DFT results

Calculations on Rb3SmP2S8 (space group P21, #4) with r²SCAN+rVV10 (remark: 4f levels left out) yield an E_hull of 0.0 meV per atom and a crystallographic density Dx of 3.26 g/cc.

Calculations on BiNiTaO6 (space group P42nm, #102) (at 300 K) with r²SCAN+U yield a κ_lat (a axis) of 8.4 W m-1 K-1, a phonon thermal conductivity along b of 8.4 W m-1 K-1 and a κL along c of 7.5 W m-1 K-1.

Calculations on Cu vacancy in CaCuSF (space group P4/nmm) (in the growth that favours it most) with r²SCAN with HSE06 band edges yield an E_f(q = 0, EF = E_VBM) of 0.86 eV and an E_f(q = -1, EF = E_VBM) of 0.97 eV.

Calculations on La on Sr's site in SrGeTeO6 (space group P312) (in the growth that favours it most) with r²SCAN with HSE06 band edges (remark: further charges may be stable) yield a formation energy (EF = Eg/2) of -0.74 eV.

Calculations on KFeCl3 (space group Pnma) with r²SCAN+U and HSE06 yield a low-frequency dielectric constant of 6.8.

With r²SCAN with HSE06 band edges, we obtain for the Ti2AlN/AlN(10-10) metal-semiconductor junction (remark: this method failed its lab check) a Schottky barrier height for electrons of 3.05 eV and a Schottky barrier height for holes of 2.56 eV.

Calculations on TaNi5 (space group Cmmm, #65) with mBEEF (remark: doubtful: it includes the strain energy of another functional's geometry) yield a formation energy of -0.20 eV per atom.

Calculations on Mn5O8 (space group C2/m, #12) with r²SCAN+U yield a largest on-site spin moment (sphere-integrated) of 4.10 μ_B. Experimentally, Mn5O8 (C2/m) has an ordered moment of 3.8 μB (for Mn, give or take 0.2, the largest of three sites, at 9 K, by neutron diffraction, on a powder).